{"compound": "antifluorite Li2Te", "method": "revPBE", "volume [Å³/atom]": 24.0, "expt.": "volume = 22.93 Å³/atom (diffraction)"}
{"compound": "SrBi2Sb2O9", "space_group": "I4/mmm", "method": "DFT (r2SCAN)", "volume [Å³/atom]": 13.3}